DFT results

Mg3ZnGa2 in Cmmm by r2SCAN → Zn 3d electron count per atom (filled states) 10, occupied Zn 3d band center relative to the Fermi level -7.62 eV, Ga 4s electron count per atom (filled states) 1.6, occupied Ga 4s band center relative to the Fermi level -6.10 eV, Ga 4p electron count per atom (filled states) 3.1, occupied Ga 4p band center relative to the Fermi level -2.96 eV
BeCl₄GaLi in P2₁/m by r2SCAN+rVV10 → E above hull 94 meV atom⁻¹, cohesive energy of the solid 3.50 eV/atom, crystal density 2.52 g/cm^3
arsenic triselenide in C2/m, p-type carriers by HSE06 + spin-orbit coupling → maximum S²σ/τ at room temperature 25 ×10¹⁰ W/(m K² s), maximum S²σ/τ at 600 K 42 ×10¹⁰ W/(m K² s), maximum S²σ/τ at 900 K 51 ×10¹⁰ W/(m K² s)
CaAl2Si3O10 in Cc by r2SCAN → E above hull 83 meV atom⁻¹, cohesive energy of the solid 6.35 eV/atom, crystal density 2.46 g/cm^3
AsBrGeHg in P3m1 by r2SCAN+rVV10 → V/N 26.8 Å^3/atom
FeB in Cmcm by r2SCAN → μ_Fe 1.99 Bohr magnetons, μ_B -0.05 Bohr magnetons [measured: FeB (Pnma): ordered moment 1.1 μB (for Fe, 4 K, magnetisation)]
Cs₂F₄O₂Te in I4/mmm, at 2 GPa by SevenNet-0 (machine-learned potential) → V/N 20.6 Å^3/atom
C25H32N2O7 in P1 by HSE06 → calculated band gap E_g 5.14 eV
B₂Co₅Si in I4/mcm by r2SCAN + spin-orbit coupling → spin-only magnetisation 0.85 T
samarium on top of gallium nitride (0001̄) by r2SCAN → interface energy -2.30 J m⁻²
Ag₂Cl₆KLi in P1 by r2SCAN+rVV10 → worst-axis resistivity scaling figure of merit ρ_0 × λ 735 ×10⁻¹⁶ Ω m²
Hf2FeCu in Fm-3m by r2SCAN+rVV10 → formation energy from the elements -0.12 eV/atom
FeCrF6 in R-3 by r2SCAN+U → effective hole mass parallel to the ab plane 14 m0, m*_h,∥c 9.9 m0
Hg₂MgSe₃ in Imm2 by AMSET without the carriers' screening of phonons (r2SCAN's bands fitted to HSE06's, with spin-orbit coupling) → AMSET hole drift mobility at T = 600 K 8 cm2/V·s, maximum p-type power factor at 600 K from AMSET 9.1 μW/(cm K²), Seebeck coefficient calculated with AMSET at 600 K and a hole concentration of 10¹⁹ cm⁻³ 423 uV/K, dimensionless figure of merit at 600 K, optimized over hole concentration, for an assumed phonon thermal conductivity 0.37, μ_h (AMSET, 600 K, second-best axis) 6 cm2/V·s, 1/τ_POP (holes, pure crystal, 600 K) 274.6 per ps
gold(III) bromide in R3̄m by PBEsol → DOS near E_F (about ±0.2 eV) 0.447 states/eV per atom, average Fermi velocity 2.436 10⁵ m/s
Cd₃SnTe₄ in I4̄2m by PBEsol (remark: doubtful: the cell is unstable against strain in DFT) → c11 43.22 GPa, c12 34.07 GPa, c13 33.53 GPa, c33 43.86 GPa, c44 -7.72 GPa